When LiNb$_3$O$_8$ [P2$_1$/c] is calculated with HSE, the calculated minimum direct band gap is 4.672 eV. Experiment gives it a band gap of 3.89 eV (powder, optical absorption edge).

When Cs$_3$TaO$_2$S$_2$ [Imm2] (at a pressure of 1 GPa) is calculated with GGA-PBEsol, the calculated minimum direct band gap is 3.233 eV.